DFT results

Within r2SCAN + SOC, Zr4CoCu [P4/mmm] is found to have a mL(Co) with spins along the c direction of 0.049 Bohr magnetons and a Co orbital magnetic moment (spin quantization axis along a) of 0.057 Bohr magnetons.
Within r2SCAN, the (131) surface of FeCo6Al5 [Cmmm] is found to have an E_vac − EF of 4.36 eV.
Within r2SCAN with HSE06 band edges, a B substitutional on O in cubic In2O3 (growth conditions giving the lowest defect formation energy) (remark: further charges may be stable) is found to have a formation energy at the VBM for charge state +3 of -4.70 eV.
Conduction-band electrons in Hg2CdS3 [Cc] was studied in r2SCAN + SOC (remark: The undoped crystal's own electrons and holes change the coefficient by 10 μV/K or more up to 10¹⁸ per cm³ at 600 K and up to 10¹⁸ at 900 K, and the second set's often at heavier doping and lower temperature too. Those values hang on the gap, and on giving electrons and holes the same relaxation time. r2SCAN usually makes a gap too narrow. HSE06 gives these bands a gap of 0.94 eV), where its Seebeck coefficient S at T = 300 K and doping concentration 1e+18 cm⁻³ equals -146 μV/K and its Seebeck coefficient S at T = 300 K and doping concentration 1e+19 cm⁻³ equals -50 μV/K.
Pnma NdBO3 (011) on P42/mnm TiO2 (100) was studied in r2SCAN+rVV10 with HSE06 band edges (remark: 4f levels left out), where its VBO (film − the substrate) equals 2.03 eV and its CBO (film − the substrate) equals 5.08 eV.
TaAgZn2 [P4/mmm] was studied in r2SCAN, where its shear modulus G equals 57.0 GPa, its modulus of elasticity equals 150 GPa, its Poisson's ratio σ equals 0.32, its density ρ equals 11.2 g/cm³, its bulk modulus −V(∂P/∂V) equals 135 GPa and its universal anisotropy factor AU equals 1.5.
Within r2SCAN+rVV10, CsAuPSeS2 [C2/m] (at 300 K) is found to have a v_median of heat carriers along the axis of smallest κ of 1.0 km s⁻¹ and a median τph (heat carriers, lowest-κ direction) of 11 ps.
Within r2SCAN + SOC, conduction-band electrons in Na2OsO4 [P-62m] (remark: The undoped crystal's own electrons and holes change the coefficient by 10 μV/K or more up to 10¹⁸ per cm³ at 300 K, up to 10²⁰ at 600 K and up to 10²¹ at 900 K, and the second set's often at heavier doping and lower temperature too. Those values, of which some even have their sign reversed, hang on the gap, and on giving electrons and holes the same relaxation time. r2SCAN usually makes a gap too narrow. HSE06 gives these bands a gap of 1.79 eV; The electrons are so heavy that they may hop rather than move in bands, which the calculation assumes) is found to have a (S²σ/τ)_max at T = 300 K of 4.4 ×10¹⁰ W/(m K² s), a (S²σ/τ)_max at T = 600 K of 7.5 ×10¹⁰ W/(m K² s) and a (S²σ/τ)_max at T = 900 K of 3.3 ×10¹⁰ W/(m K² s).
Zr6AuGa [Pm-3] was studied in BLYP, where its D(E) averaged from about 0.2 eV below to about 0.2 eV above EF equals 0.977 states/eV per atom.
La2(SO4)3 [R-3c] was studied in r2SCAN, where its S quadrupolar coupling constant CQ (absolute value) equals 0.538 MHz and its highest S NQR frequency equals 0.269 MHz.
Within r2SCAN, TaCuZnGa [Pmmm] is found to have a maximum ρλ over the transport axes of 20.1 ×10⁻¹⁶ Ω m².
When AlAs (F-43m) is measured, the shear modulus is 42.4 GPa, the Young's modulus is 116 GPa, the Poisson's ratio is 0.27, the C11 is 119.3 GPa (zinc blende, 300 K) and the C12 is 57.2 GPa (zinc blende, 300 K). zinc-blende AlAs was studied in PBE, where its effective isotropic shear modulus μ equals 40.0 GPa, its polycrystalline Young's modulus E equals 100 GPa, its ν (polycrystalline) equals 0.252, its c11 equals 104 GPa, its c12 equals 48.9 GPa and its c13 equals 48.9 GPa.
Within r2SCAN, ScRuIn2 [Cmcm] is found to have a Sc 3d electron count per atom (filled states) of 1.7, a centroid of the occupied Sc 3d PDOS (EF = 0) of -2.00 eV, a Ru 4d electron count per atom (filled states) of 7.5, a centroid of the occupied Ru 4d PDOS (EF = 0) of -1.90 eV, an In 5s electron count per atom (filled states) of 1.1 and a centroid of the occupied In 5s PDOS (EF = 0) of -5.94 eV.
Within r2SCAN, SrAl2SiO3N2 [P212121] is found to have a largest component of the Pockels tensor of 0.58 pm/V, a max. electro-optic FOM (n³r) of 3.46 pm/V and a largest n³r divided by the dielectric constant along the field of 0.37 pm/V.
Sr3Fe2RhO9 [P-3m1] was studied in r2SCAN+U, where its avg. Bader vol. (Sr) equals 15.8 Å3, its avg. Bader vol. (Fe) equals 7.2 Å3, its avg. Bader vol. (Rh) equals 9.4 Å3 and its avg. Bader vol. (O) equals 12.4 Å3.
Within r2SCAN, Cu2ZnO3 [Pmmn] is found to have an rms vibrational amplitude of Cu in the a direction at 298 K of 0.069 angstrom, a root mean square displacement (RMSD) of Cu along the crystallographic b axis at 298 K of 0.082 angstrom, a Cu c-axis RMS displacement at 298 K of 0.104 angstrom, an rms vibrational amplitude of Zn in the a direction at 298 K of 0.078 angstrom, a root mean square displacement (RMSD) of Zn along the crystallographic b axis at 298 K of 0.103 angstrom and a Zn c-axis RMS displacement at 298 K of 0.101 angstrom.
amorphous Si61Y26Al13 oxide was studied in r2SCAN (remark: a learned potential made the glass), where its E_form equals -3.167 eV atom⁻¹.
Within r2SCAN, B2 ZrCu is found to have an average Bader charge of Zr of 1.25 e and an average Bader charge of Cu of -1.25 e.
Within HSE06, K2ReBr4F2 [C2/m] is found to have a calculated bandgap energy of 2.68 eV.
Experiment gives TmVO4 (I41/amd) a volume of 12.66 Å³/atom (diffraction). TmVO4 [I41/amd] was studied in r2SCAN, where its cell volume per atom equals 12.8 A^3/atom.
Conduction-band electrons in inverse perovskite Sr3GeO [Pnma] was studied in HSE06 + SOC, where its max. power factor/τ (Seebeck magnitude ≥ 100 μV/K, T = 300 K) equals 4.4 ×10¹⁰ W/(m K² s).
Within HSE06, NiIrAs6 [C2/m] is found to have a calculated bandgap energy of 0.00 eV.
Within r2SCAN, Y2Ga3Sn3 [Pmmm] is found to have a shear modulus G of 27.5 GPa, a modulus of elasticity of 72.5 GPa, a Poisson's ratio σ of 0.32, a density ρ of 6.82 g/cm³, a bulk modulus −V(∂P/∂V) of 67.2 GPa and a universal anisotropy factor AU of 0.44.
Within r2SCAN+rVV10, CsLiSrBr4 [P21/m] is found to have an E_form of -2.12 eV atom⁻¹.
Within r2SCAN+rVV10, BaCaCuAl [R3m] is found to have a layer strain upon isolation from the bulk of 2.2 %, an interlayer spacing in the crystal of 7.99 angstrom and a minimum interlayer atom–atom distance of 4.50 angstrom.
Ti5Re2O14 [P21/c] was studied in r2SCAN, where its density ρ equals 6.26 g/cm³, its ΔE vs. competing phases equals 37 meV atom⁻¹ and its cohesion energy equals 6.54 eV atom⁻¹.
Ca5Pt4Au [P4/mmm] was studied in r2SCAN, where its stiffness matrix element C11 equals 112 GPa, its stiffness matrix element C12 equals 56.0 GPa, its stiffness matrix element C13 equals 52.5 GPa, its stiffness matrix element C33 equals 107 GPa, its stiffness matrix element C44 equals 35.3 GPa and its stiffness matrix element C66 equals 35.8 GPa.
SrOsTeO6 [P312] was studied in r2SCAN, where its Os–O nearest-neighbor distance equals 1.98 angstrom, its Te–O nearest-neighbor distance equals 2.00 angstrom and its Sr–O nearest-neighbor distance equals 2.53 angstrom.
Na3CoO3 [P-1] was studied in r2SCAN+U, where its stiffness matrix element C45 equals -4.0 GPa, its stiffness matrix element C46 equals 0.9 GPa and its stiffness matrix element C56 equals 1.0 GPa.
Within r2SCAN, the vacancy–H complex (V(O)–H(i)) in bixbyite Sc2O3 (remark: the atom fills the vacancy) is found to have a pair binding energy (> 0 is attractive) for V(O)²⁺ + H(i)⁻ → (V(O)-H(i))⁺ of 2.83 eV and a pair binding energy (> 0 is attractive) for V(O)⁺ + H(i)⁻ → (V(O)-H(i))⁰ of 1.25 eV.
A Cd interstitial in CdZnS2 [Pmc21] was studied in r2SCAN with HSE06 band edges (remark: further charges may be stable), where its zero-phonon line for hole capture in charge state +1 equals 1.90 eV, its lattice reorganization energy λ (h⁺ capture, initial q = +1) equals 0.65 eV, its luminescence band maximum for radiative capture of a hole by the defect with charge +1 equals 1.25 eV and its full width at half maximum of the emission band at 300 K for hole capture at charge +1 equals 0.45 eV.
BaNiC [P3] was studied in r2SCAN (remark: the magnetic order is undecided), where its total magnetic moment per atom equals 0.14 Bohr magnetons per atom.